Mg2HgZn2Se5 [I-4m2, No. 119]; HSE06; volume 25.6 Å³/atom
rhenium tetraphosphide [Pbca, No. 61]; r²SCAN; volume 15.8 Å³/atom
Pd2CuAgSn8 [I4/mmm, No. 139]; r²SCAN; volume 23.2 Å³/atom
Lu2HfN3 [P-3m1, No. 164]; HSE12; volume 12.6 Å³/atom
Al6B [Cmcm, No. 63]; r²SCAN; volume 14.6 Å³/atom
Heusler TiCo2Si; HSE06; volume 11.8 Å³/atom
KGaPaBr6 [P-31c, No. 163]; r²SCAN+rVV10; volume 37.1 Å³/atom
BaAgN [C2/m, No. 12]; r²SCAN+rVV10; volume 23.3 Å³/atom
BaPt5 [P6/mmm, No. 191]; r²SCAN; volume 19.4 Å³/atom
Cd7S5SeTe [R3m, No. 160]; r²SCAN; volume 27.3 Å³/atom
Mg8SeTe7 [Fmm2]; PET-OMat-S (machine-learned potential); volume 33.5 Å³/atom
Cu2ZnGeO4 [P2/c]; r²SCAN; volume 11.0 Å³/atom
boron nitride [Fmm2, No. 42]; r²SCAN+rVV10; volume 8.9 Å³/atom [experimental value: BN (F-43m): volume = 5.91 Å³/atom (diffraction)]
Y2Rh5B2Sb [P4/mbm, No. 127]; r²SCAN; volume 14.8 Å³/atom
IrRh6In [P4/mmm, No. 123], +1.5% [001] uniaxial strain; r²SCAN+SOC; volume 14.6 Å³/atom
Fr3CsBr4I4 [Amm2, No. 38]; PBEsol; volume 48.1 Å³/atom